Computed values

| Formula | Space group | Case | Theory | Remark | Result | observed |
|---|---|---|---|---|---|---|
| Sn2Ti6O | P-3m1, trigonal | (0001) surface, 18.9 Å thin film | DFT-HSE06 | doubtful: it includes the strain energy of another functional's geometry | specific surface energy 2.05 J/m2 | - |
| P63/mmc Hf2S(0001) on Pnma SrCaSn(001) | - | - | r2SCAN+rVV10 | this method failed a lab check: work of separation | work per unit area to separate the interface into two free surfaces 1.79 J/m2 | - |
| Al2MgTe3Se | P1, triclinic | - | r2SCAN+rVV10 and r2SCAN | - | electron–LO-phonon coupling constant α_e 0.606; electron polaron binding energy 22 meV; electron-polaron mass m_pol 0.48 mₑ; effective LO phonon energy ħω_LO 36 meV | - |
| Mg2NaCs2H7 | I4/mmm, tetragonal | - | r2SCAN+rVV10 | - | hull distance 39 meV/atom; cohesive energy 2.21 eV/atom; ρ 3.08 g/cc | - |
| Na5NiO5C | Pmm2, orthorhombic | - | r2SCAN+U | - | largest local spin moment inside an integration sphere 0.90 μ_B | - |
| Ga2Pd2Y | I4/mmm, tetragonal | - | DFT-r2SCAN | - | colour parameter L* 84; CIE 1976 a* coordinate -1; b* 21; chroma (C*_ab) 21 | - |
| AgLaTeS | R-3m, rhombohedral | holes | r2SCAN+SOC | - | absolute Seebeck coefficient S(T = 600 K) at doping level N = 1e+18 cm⁻³ 585 uV/K; absolute Seebeck coefficient S(T = 600 K) at doping level N = 1e+19 cm⁻³ 388 uV/K; absolute Seebeck coefficient S(T = 600 K) at doping level N = 1e+20 cm⁻³ 199 uV/K; absolute Seebeck coefficient S(T = 600 K) at doping level N = 1e+21 cm⁻³ 85 uV/K | - |
| Ge3SeS2 | P21/m | interstitial H, in the growth that favours it most | r2SCAN+rVV10 with HSE06 band edges | - | formation energy with the Fermi level at midgap 1.42 eV | - |
| SnMnAu2 | P4/mmm, tetragonal | - | DFT-r2SCAN | - | imaginary part of the interband dielectric function at 0.5 eV 51; imaginary part of the interband dielectric function at 0.75 eV 54; imaginary part of the interband dielectric function at 1 eV 44; imaginary part of the interband dielectric function at 1.25 eV 38; imaginary part of the interband dielectric function at 1.5 eV 41; imaginary part of the interband dielectric function at 2 eV 24 | - |
| C20H12Cl4N2O2 | P-1 | - | r2SCAN+rVV10 | - | mean net atomic charge of C from Bader analysis 0.19 e; mean net atomic charge of H from Bader analysis 0.17 e; mean net atomic charge of O from Bader analysis -1.21 e; mean net atomic charge of N from Bader analysis -1.31 e; mean net atomic charge of Cl from Bader analysis -0.21 e | - |
| Ru2KS2 | I4/mmm, tetragonal | - | DFT-r2SCAN | - | G-modulus 38 GPa; E 97 GPa | - |
| AlSb | F-43m | - | vdW-DF-cx | - | E_f -0.14 eV/atom | formation enthalpy = -50.4 kJ/mol (298 K, tabulated standard enthalpy) |
| NdCd(110)/CdF2(110) interface | - | - | r2SCAN+rVV10 with HSE06 band edges | this method failed a lab check: a barrier's change between two metals on one substrate; 4f levels left out | φ_Bn 0.208 eV; φ_Bp 5.02 eV | - |
| Cu2CdGeTe4 | I-42m | - | r2SCAN+rVV10 | - | splitting of the top two valence bands 0.00 eV | - |
| Pr4GeSbTe2 | P2/m, monoclinic | - | r2SCAN+rVV10 | - | E_f -1.55 eV/atom | - |
| amorphous copper-silicon-phosphorus (58 at.% Cu, 28 at.% Si and 14 at.% P) | - | - | DFT-r2SCAN | a learned potential made the glass | DC electrical resistivity at 300 K in the Kubo–Greenwood formalism 215 micro-ohm cm | - |
| rubidium chlorochromate (RbCrO3Cl) | P21/c, monoclinic | - | DFT-r2SCAN | - | elastic constant C11 23.4 GPa; elastic constant C12 10.4 GPa; elastic constant C13 7.5 GPa; elastic constant C22 37.4 GPa; elastic constant C23 7.8 GPa; elastic constant C33 31.2 GPa | - |
| SnAu9Ag2 | P4/mmm, tetragonal | - | DFT-r2SCAN | - | R at λ = 450 nm 54 %; R at λ = 550 nm 65 %; R at λ = 633 nm 75 %; R at λ = 650 nm 77 % | - |
| GeSeCl2 | Pnna | - | r2SCAN+rVV10 | - | hull distance 14 meV/atom; cohesive energy 3.17 eV/atom; ρ 3.23 g/cc | - |
| AuAg | I41/amd, tetragonal | - | DFT-r2SCAN | metallic, and in good metals electrons carry most of the heat | κ_e (Wiedemann–Franz, 300 K) 240 W/m-K; Pugh's ductility index (B/G) 4.35; longitudinal elastic wave velocity (v_l) 3.38 km/s; shear wave velocity 1.42 km/s; mean sound velocity v_m 1.60 km/s; Debye temperature (Θ_D) 184 K; κ_min 0.51 W/m-K | - |
| gallium telluride (GaTe) | Fmm2, orthorhombic | using the AlTe cell parameters | HSE06+D3(BJ) | - | calculated minimum direct energy gap 1.644 eV | GaTe (P63/mmc): smallest direct gap = 1.45 eV (film, optical transmission) |
| Ga2AuY5 | I4/mcm, tetragonal | - | DFT-r2SCAN | - | E_f -0.64 eV/atom | - |
| ordered Ba0.5Sr0.5Zn | P4/mmm, tetragonal | neutral strontium on the barium site (SrBa), 32 atoms per supercell, pure elements as reference | BEEF-vdW | doubtful: it includes the strain energy of another functional's geometry | formation energy E_f -0.02 eV | - |
| VAg3Cl2F6 | C2/m, monoclinic | - | r2SCAN shifted to the HSE06 gap | - | zero-frequency electronic refractive index 2.26; electronic part of the relative permittivity (ε_el) 5.10; long-wavelength Δn 0.425; optical birefringence at 589 nm 0.666; photon energy at which the direct absorption coefficient reaches 1 μm⁻¹ 1.33 eV | - |
| Ti4BiN2S | P-6m2, hexagonal | - | DFT-r2SCAN | - | width of the hyperbolic region 0.00 eV; mean imaginary dielectric constant ε₂ due to interband transitions at wavelengths of 800 to 2500 nm 39 | - |
| Nb2AuCuS4 | P-3m1, trigonal | - | DFT-r2SCAN | - | nearest-neighbour Cu–S distance 2.14 Å; nearest-neighbour Au–S distance 2.32 Å; nearest-neighbour Nb–S distance 2.47 Å | - |
| Ra3Ge2B6O16 | P-1, triclinic | - | DFT-r2SCAN | - | calculated band gap E_g 4.79 eV | - |
| Pt3NiSr2Ge4 | P-4m2, tetragonal | - | DFT-r2SCAN | - | real permittivity ε′ at 633 nm -9.1; imaginary permittivity ε″ at 633 nm 12 | - |
| GdLi3P2 | P-3m1, trigonal | at 300 kelvin | DFT-r2SCAN | - | lattice thermal conductivity 4.1 W/m-K; lattice thermal conductivity κ_pure of isotopically pure material 4.2 W/m-K; lattice thermal conductivity at a grain size of 100 nm 2.8 W/m-K; lattice thermal diffusivity 1.9 mm²/s; volumetric heat capacity at constant volume 2.16 MJ/(m³ K); heat-capacity-weighted anharmonic linewidth (% of frequency) 2.5 | - |
| Sr3Al2Sb4 | C2/c | - | r2SCAN+rVV10 | - | elastic constant C11 77.9 GPa; elastic constant C12 20.3 GPa; elastic constant C13 26.1 GPa; elastic constant C22 93.2 GPa; elastic constant C23 19.5 GPa; elastic constant C33 60.9 GPa | - |
| SnCuHo3S7 | P63, hexagonal | - | DFT-r2SCAN | - | Pugh's ductility index (B/G) 2.11; longitudinal elastic wave velocity (v_l) 4.28 km/s; shear wave velocity 2.31 km/s; mean sound velocity v_m 2.57 km/s; Debye temperature (Θ_D) 278 K; κ_min 0.65 W/m-K | - |
| HfInLiCl6 | P-31c, trigonal | - | r2SCAN+rVV10 | - | mean net atomic charge of Li from Bader analysis 0.91 e; mean net atomic charge of In from Bader analysis 0.86 e; mean net atomic charge of Hf from Bader analysis 2.50 e; mean net atomic charge of Cl from Bader analysis -0.71 e | - |